DFT results

Q: What does DFT-r2SCAN give for gallium(III) oxide (Ga₂O₃) (space group No. 160) (-1.5% biaxial strain in the (0001) plane, other dimensions held)?
A: The calculated smallest valence-to-conduction band gap at the same k-point is 2.935 eV.
Experimentally, unstrained Ga2O3 (β, C2/m) has a smallest direct gap of 4.9 eV (ARPES).

Q: What does DD-RSH-CAM give for r-boron nitride (-2% uniaxial strain along [11-20])?
A: The calculated smallest valence-to-conduction band gap at the same k-point is 7.342 eV.
As measured, BN (hexagonal (layered), P63/mmc) has a smallest direct gap of 6.42 eV (film, 300 K, photocurrent excitation spectroscopy).

Q: What does HSE12s give for YCuTe₂ (space group No. 12)?
A: The calculated smallest valence-to-conduction band gap at the same k-point is 1.337 eV and the mh* (harmonic average over directions) is 0.337 m0.

Q: What does PBE0 give for NaIn₃As₂Se₂ (space group No. 115) (on the lattice of CuIn3As2Se2)?
A: The calculated smallest valence-to-conduction band gap at the same k-point is 2.191 eV.

Task: estimate the GW (G0W0 from r²SCAN) result for cyclododecasulfur (sulfur) (+1.6% biaxial strain in the (010) plane).
Answer: calculated smallest valence-to-conduction band gap at the same k-point 3.902 eV

Task: estimate the HISS result for La₂Pd₂O₇ (space group No. 227).
Answer: calculated smallest valence-to-conduction band gap at the same k-point 3.211 eV

Task: estimate the HSE06+D3(BJ) result for C₅H₆N₂O₅ (space group No. 2) (-2.4% biaxial strain in the (001) plane).
Answer: calculated smallest valence-to-conduction band gap at the same k-point 3.695 eV and mh* (harmonic average over directions) 2.164 m0

Q: What does DD-RSH-CAM give for C₂₈H₁₆N₂ (space group No. 15) (at 1.5 GPa)?
A: The calculated smallest valence-to-conduction band gap at the same k-point is 3.108 eV.

Q: What does MS2 give for KCa₂InI₆ (space group No. 146)?
A: The calculated smallest valence-to-conduction band gap at the same k-point is 3.377 eV.

Task: estimate the r²SCAN+D4 result for ordered In₀.₇₅Ga₀.₂₅P₀.₅Sb₀.₅ (space group No. 5) (+2% biaxial strain in the (100) plane).
Answer: calculated smallest valence-to-conduction band gap at the same k-point 0.311 eV

Task: estimate the HSE06+D3(BJ) result for C28H14Br2N4 (space group P-1).
Answer: calculated smallest valence-to-conduction band gap at the same k-point 0.320 eV

Task: estimate the DD-RSH-CAM result for AgH₄WNSe₄ (space group No. 82) (on the lattice of AgH4WNS4).
Answer: calculated smallest valence-to-conduction band gap at the same k-point 2.323 eV and median of the energy distribution of optical transitions 4.683 eV

Q: What does HSE06+D3(BJ) give for zirconium trisulfide (ZrS₃) (space group No. 11) (+2.25% uniaxial strain along [100])?
A: The calculated smallest valence-to-conduction band gap at the same k-point is 1.980 eV, the E(ε) − E(0) is 3.372 meV per atom and the axial stress under uniaxial loading (tensile positive) is 2.445 GPa.
In the lab, unstrained ZrS3 (ZrSe3 type, P21/m) shows a smallest direct gap of 2.57 eV (single crystal, E perpendicular to b, optical absorption).

Task: estimate the HLE17 result for HfAsO₄F (space group No. 12).
Answer: calculated smallest valence-to-conduction band gap at the same k-point 4.737 eV

Task: estimate the DFT-HSE06 result for ordered Hg₀.₁₂₅Zn₀.₈₇₅S₀.₇₅Se₀.₂₅ (space group No. 156).
Answer: calculated smallest valence-to-conduction band gap at the same k-point 2.040 eV and mh* (harmonic average over directions) 0.551 m0

Q: What does DFT-HSE06 give for GeC (space group R3m)?
A: The calculated smallest valence-to-conduction band gap at the same k-point is 4.300 eV.

Task: estimate the DFT-HSE06 result for zinc metastannate (ZnSnO₃) (space group No. 38) (on the lattice of ZnGeO3).
Answer: calculated smallest valence-to-conduction band gap at the same k-point 2.230 eV
Measurements on unstrained ZnSnO3 (R-3) find a band gap of 3.7 eV (powder, optical absorption).

Q: What does DFT-HSE06 give for Na₂Bi₂O₂SSe (space group No. 99) (-1.5% uniaxial strain along [001])?
A: The calculated smallest valence-to-conduction band gap at the same k-point is 2.046 eV.

Task: estimate the DFT-HSE06 result for ordered In₀.₂₅Ga₀.₇₅P₀.₇₅As₀.₂₅ (space group No. 38) (-0.5% uniaxial strain along [001]).
Answer: calculated smallest valence-to-conduction band gap at the same k-point 1.740 eV, E(ε) − E(0) 0.152 meV per atom and axial stress under uniaxial loading (tensile positive) -0.435 GPa

Task: estimate the HSE06@PBE result for PbHgS₂ (space group No. 156).
Answer: calculated smallest valence-to-conduction band gap at the same k-point 1.689 eV

Task: estimate the TPSSh result for Ga₂B₂P₃Sb (space group No. 160) (+4.5% biaxial strain in the (0001) plane).
Answer: calculated smallest valence-to-conduction band gap at the same k-point 0.744 eV

Task: estimate the HSE06+D3 result for C₇H₆Cl₄N₂O₂ (space group No. 9) (at 4 GPa).
Answer: calculated smallest valence-to-conduction band gap at the same k-point 3.798 eV

Task: estimate the revM06 result for GaAlBN₃ (space group No. 44).
Answer: calculated smallest valence-to-conduction band gap at the same k-point 6.594 eV

Q: What does DFT-HSE06 give for AlScGe₂O₇ (space group No. 5)?
A: The calculated smallest valence-to-conduction band gap at the same k-point is 5.941 eV and the mh* (harmonic average over directions) is 3.359 m0.

Task: estimate the GLLB-SC result for AlSiCN (space group P3m1) (-1.2% biaxial strain in the (0001) plane).
Answer: calculated smallest valence-to-conduction band gap at the same k-point 6.148 eV

Q: What does DD-r²SCANH give for KAlTe₂ (space group No. 15)?
A: The calculated smallest valence-to-conduction band gap at the same k-point is 3.722 eV.

Q: What does rVV10 give for C14F8S2 (space group P21/c)?
A: The calculated smallest valence-to-conduction band gap at the same k-point is 2.677 eV.

Q: What does DD-PBE0 give for KAgF₂ (space group No. 194) (+3% biaxial strain in the (11-20) plane)?
A: The calculated smallest valence-to-conduction band gap at the same k-point is 6.310 eV.

Task: estimate the HISS+SOC result for BaHOCl (space group P63mc) (on the lattice of BaHOBr).
Answer: calculated smallest valence-to-conduction band gap at the same k-point 6.885 eV

Q: What does HSEsol give for SbTlF₆ (space group No. 148)?
A: The calculated smallest valence-to-conduction band gap at the same k-point is 5.719 eV.

Q: What does vdW-DF-cx give for Pb₆SSeTe₄ (space group No. 156)?
A: The calculated smallest valence-to-conduction band gap at the same k-point is 0.693 eV.

Task: estimate the GAM result for Cu₂HgSnS₄ (space group No. 121) (-1.5% uniaxial strain along [100]) (remark: doubtful: the gap is so narrow that the bands may be crossed or inverted).
Answer: calculated smallest valence-to-conduction band gap at the same k-point 0.062 eV
In the lab, unstrained Cu2HgSnS4 (I-42m) shows a band gap of 0.83 eV (powder, UV/Vis/NIR diffuse reflectance).